First-principles data

- tetragonal PtNi₃La₂As₄ (P4̄m2, tetragonal): r2SCAN meta-GGA energy of cohesion 4.84 eV per atom, D(EF) 0.40 per eV per atom, unrenormalised electronic heat capacity coefficient 9.4 mJ/(mol K²), density 8.90 g/cm³, ΔHf (incl. SOC) -0.939 eV per atom
- tetragonal Ga₉CoCe₂Ge₂ (P4/nmm, tetragonal): r2SCAN meta-GGA energy of cohesion 3.67 eV per atom, D(EF) 0.53 per eV per atom, unrenormalised electronic heat capacity coefficient 17.4 mJ/(mol K²), density 7.03 g/cm³
- Na4Np3TaN8 (R-3m): r2SCAN meta-GGA energy of cohesion 5.09 eV per atom, D(EF) 0.13 per eV per atom, unrenormalised electronic heat capacity coefficient 5.0 mJ/(mol K²), density 8.15 g/cm³, ΔHf (incl. SOC) -1.135 eV per atom
- Ba3Ca (P2/m): r2SCAN meta-GGA energy of cohesion 2.04 eV per atom, D(EF) 1.08 per eV per atom, unrenormalised electronic heat capacity coefficient 10.16 mJ/(mol K²), density 3.18 g/cm³
- tetragonal Bi₂MgBa (I4/mmm, tetragonal): r2SCAN+rVV10 energy of cohesion 3.10 eV per atom, D(EF) 0.18 per eV per atom, unrenormalised electronic heat capacity coefficient 1.76 mJ/(mol K²), density 7.09 g/cm³, ΔHf (incl. SOC) -0.806 eV per atom
- monoclinic Sn₂In₅Mg₄ (P2/m, monoclinic): r2SCAN meta-GGA energy of cohesion 2.39 eV per atom, D(EF) 0.37 per eV per atom, unrenormalised electronic heat capacity coefficient 9.6 mJ/(mol K²), density 5.69 g/cm³, ΔHf (incl. SOC) -0.088 eV per atom
- In5Bi (C2/m): r2SCAN meta-GGA energy of cohesion 2.37 eV per atom, D(EF) 0.49 per eV per atom, unrenormalised electronic heat capacity coefficient 6.96 mJ/(mol K²), density 7.72 g/cm³, ΔHf (incl. SOC) 0.008 eV per atom
- VAgAl2 (P4/mmm): r2SCAN meta-GGA energy of cohesion 3.84 eV per atom, D(EF) 0.29 per eV per atom, unrenormalised electronic heat capacity coefficient 2.76 mJ/(mol K²), density 5.81 g/cm³
- In3Sn (Immm): r2SCAN meta-GGA energy of cohesion 2.54 eV per atom, D(EF) 0.46 per eV per atom, unrenormalised electronic heat capacity coefficient 4.36 mJ/(mol K²), density 7.18 g/cm³, ΔHf (incl. SOC) 0.070 eV per atom
- tetragonal AlMn₅Ti₄ (P4/mmm, tetragonal): r2SCAN meta-GGA energy of cohesion 4.02 eV per atom, D(EF) 0.80 per eV per atom, unrenormalised electronic heat capacity coefficient 18.9 mJ/(mol K²), density 5.90 g/cm³
- tetragonal ScCeGe (I4/mmm, tetragonal): r2SCAN meta-GGA energy of cohesion 4.73 eV per atom, D(EF) 0.79 per eV per atom, unrenormalised electronic heat capacity coefficient 5.61 mJ/(mol K²), density 5.67 g/cm³
- tetragonal Al₄V₂Y (I4/mmm, tetragonal): r2SCAN meta-GGA energy of cohesion 4.42 eV per atom, D(EF) 0.44 per eV per atom, unrenormalised electronic heat capacity coefficient 7.28 mJ/(mol K²), density 4.14 g/cm³
- In (I4/mmm): r2SCAN meta-GGA energy of cohesion 2.40 eV per atom, D(EF) 0.41 per eV per atom, unrenormalised electronic heat capacity coefficient 0.96 mJ/(mol K²), density 7.25 g/cm³ [lab value: cohesive energy 2.6 eV per atom (body-centered tetragonal, 0 K), Sommerfeld coefficient 1.672 mJ/(mol K²), density 7.31 g/cm³ (face-centred tetragonal, 293 K)]
- Bi8Te9 (R-3m): r2SCAN+rVV10 energy of cohesion 2.76 eV per atom, D(EF) 0.014 per eV per atom, unrenormalised electronic heat capacity coefficient 0.5 mJ/(mol K²), density 7.88 g/cm³, ΔHf (incl. SOC) -0.177 eV per atom [lab value: formation enthalpy -286.9 kJ/mol (powder, 298 K, EMF of concentration cells)]
- cubic Mn₃GeC (Pm3̄m, cubic): r2SCAN meta-GGA energy of cohesion 4.33 eV per atom, D(EF) 0.67 per eV per atom, unrenormalised electronic heat capacity coefficient 7.85 mJ/(mol K²), density 6.48 g/cm³
- In7Ga4 (P-6m2): r2SCAN meta-GGA energy of cohesion 2.50 eV per atom, D(EF) 0.40 per eV per atom, unrenormalised electronic heat capacity coefficient 10.3 mJ/(mol K²), density 6.78 g/cm³
- tetragonal ZnNi₃La₂As₄ (P4̄m2, tetragonal): r2SCAN meta-GGA energy of cohesion 4.35 eV per atom, D(EF) 0.40 per eV per atom, unrenormalised electronic heat capacity coefficient 9.3 mJ/(mol K²), density 7.70 g/cm³
- monoclinic Sn₃In₄ (P2₁/m, monoclinic): r2SCAN meta-GGA energy of cohesion 2.71 eV per atom, D(EF) 0.50 per eV per atom, unrenormalised electronic heat capacity coefficient 8.19 mJ/(mol K²), density 7.12 g/cm³, ΔHf (incl. SOC) 0.057 eV per atom
- orthorhombic Mn₆WTi₅ (Cmmm, orthorhombic): r2SCAN meta-GGA energy of cohesion 4.33 eV per atom, D(EF) 0.73 per eV per atom, unrenormalised electronic heat capacity coefficient 20.8 mJ/(mol K²), density 7.84 g/cm³, ΔHf (incl. SOC) -0.099 eV per atom
- rhombohedral SnGa₇In₁₂ (R3̄, rhombohedral): r2SCAN meta-GGA energy of cohesion 2.51 eV per atom, D(EF) 0.43 per eV per atom, unrenormalised electronic heat capacity coefficient 20.4 mJ/(mol K²), density 6.85 g/cm³, ΔHf (incl. SOC) 0.087 eV per atom
- orthorhombic In₁₃Mg₃ (Amm2, orthorhombic): r2SCAN meta-GGA energy of cohesion 2.31 eV per atom, D(EF) 0.39 per eV per atom, unrenormalised electronic heat capacity coefficient 14.6 mJ/(mol K²), density 6.52 g/cm³
- tetragonal Al₂VTa (P4/mmm, tetragonal): r2SCAN meta-GGA energy of cohesion 5.24 eV per atom, D(EF) 0.39 per eV per atom, unrenormalised electronic heat capacity coefficient 3.64 mJ/(mol K²), density 7.69 g/cm³, ΔHf (incl. SOC) -0.284 eV per atom
- monoclinic Pu₂PaTl₃Se₆ (C2/m, monoclinic): r2SCAN+rVV10 energy of cohesion 4.46 eV per atom, D(EF) 0.69 per eV per atom, unrenormalised electronic heat capacity coefficient 19.6 mJ/(mol K²), density 8.33 g/cm³, ΔHf (incl. SOC) -1.270 eV per atom
- tetragonal PdCo₈ (I4/mmm, tetragonal): r2SCAN meta-GGA energy of cohesion 4.62 eV per atom, D(EF) 0.69 per eV per atom, unrenormalised electronic heat capacity coefficient 14.67 mJ/(mol K²), density 9.38 g/cm³
- BiP5 (P21/m): r2SCAN meta-GGA energy of cohesion 3.16 eV per atom, D(EF) 0.03 per eV per atom, unrenormalised electronic heat capacity coefficient 0.42 mJ/(mol K²), density 4.54 g/cm³, ΔHf (incl. SOC) 0.071 eV per atom
- Mg3In12Sn (P4/mmm): r2SCAN meta-GGA energy of cohesion 2.36 eV per atom, D(EF) 0.40 per eV per atom, unrenormalised electronic heat capacity coefficient 15.0 mJ/(mol K²), density 6.54 g/cm³, ΔHf (incl. SOC) -0.034 eV per atom
- tetragonal Ni₂MgCe₂ (P4/mbm, tetragonal): r2SCAN meta-GGA energy of cohesion 4.04 eV per atom, D(EF) 1.28 per eV per atom, unrenormalised electronic heat capacity coefficient 15.05 mJ/(mol K²), density 6.88 g/cm³
- tetragonal In₅CoHf (P4/mmm, tetragonal): r2SCAN meta-GGA energy of cohesion 3.37 eV per atom, D(EF) 0.40 per eV per atom, unrenormalised electronic heat capacity coefficient 6.58 mJ/(mol K²), density 9.31 g/cm³, ΔHf (incl. SOC) -0.074 eV per atom
- hexagonal Zr₅MgSb₃ (P6₃/mcm, hexagonal): r2SCAN meta-GGA energy of cohesion 4.85 eV per atom, D(EF) 0.49 per eV per atom, unrenormalised electronic heat capacity coefficient 10.35 mJ/(mol K²), density 7.23 g/cm³, ΔHf (incl. SOC) -0.646 eV per atom
- tetragonal In₄ZnRh₅ (P4/mmm, tetragonal): r2SCAN meta-GGA energy of cohesion 4.34 eV per atom, D(EF) 0.24 per eV per atom, unrenormalised electronic heat capacity coefficient 5.6 mJ/(mol K²), density 10.92 g/cm³